Crystal, Space group, System, Method, Remark, Result, experiment
Cs4Hg3F10, I4/mmm, -, r²SCAN, -, hull distance 0.0 meV per atom; cohesive energy (E_coh) 3.05 eV atom⁻¹; crystal density 6.31 g/cm³; formation energy with SOC -2.279 eV atom⁻¹, -
Cu2As2O7, No. 12, -, r²SCAN, -, hole mass along the b-axis 1.6 m_0; hole mass along an axis tilted 8° from [101] 1.9 m_0; hole mass along an axis tilted 6° from [10−1] 21 m_0, -
CuNb3O8, No. 14, -, r²SCAN, -, average net Bader charge per Cu atom 0.98 e; average net Bader charge per Nb atom 2.83 e; average net Bader charge per O atom -1.19 e, -
amorphous silicon-nitrogen (42.9 at.% Si and 57.1 at.% N), -, holes trapped by the film itself, HSE06, this method missed its lab check in oxides; a learned potential made the glass; only 2 of 6 sites gave a value, "1σ site-to-site variation in the vertical trap level above EV, charge state change +2 to +1 0.27 eV", -
CaMnTe2, No. 164, -, r2SCAN+rVV10 shifted to the HSE06 gap, -, calculated absorption edge offset above Eg 0.48 eV; direct-transition absorption onset at α = 10 × 10⁴ cm⁻¹ 2.59 eV; direct contribution to the absorption coefficient at 589 nm 0.034 per μm; photovoltaic efficiency limit of a 0.5 μm film from direct optical transitions 13.5 %, -
BaInTe2F, No. 123, -, LDA, -, atomic volume 28 Å³/atom, -
Bi2Cu9Ti12O36, P-3, -, r2SCAN+U, -, magnetization M 0.0 μ_B/atom, -
K3Ac2PuS6, C2/m, -, HSE06, -, calculated minimum direct band gap 3.05 eV, -
"a-In2O3–SnO2–ZnO (80.5 mol% In2O3, 16.5 mol% SnO2, 3.1 mol% ZnO)", -, -, r2SCAN+rVV10, a learned potential made the glass, harmonic specific heat at 500 K 0.416 J g⁻¹ K⁻¹; harmonic specific heat at 600 K 0.427 J g⁻¹ K⁻¹, -
Ga2Te5, No. 12, -, HSE06, -, calculated band gap Eg 0.7 eV, "Ga2Te5 (I4/m): smallest direct gap = 1.36 eV (film, optical absorption corrected for scattering)"
C9H14ClNO4, No. 2, -, r2SCAN+rVV10, -, effective mass of electrons 6.40 m_0, -
YFeCuGe2, No. 119, -, r²SCAN, -, Cu–Ge nearest-neighbor distance 2.40 Å; Fe–Ge nearest-neighbor distance 2.40 Å; Y–Ge nearest-neighbor distance 3.14 Å, -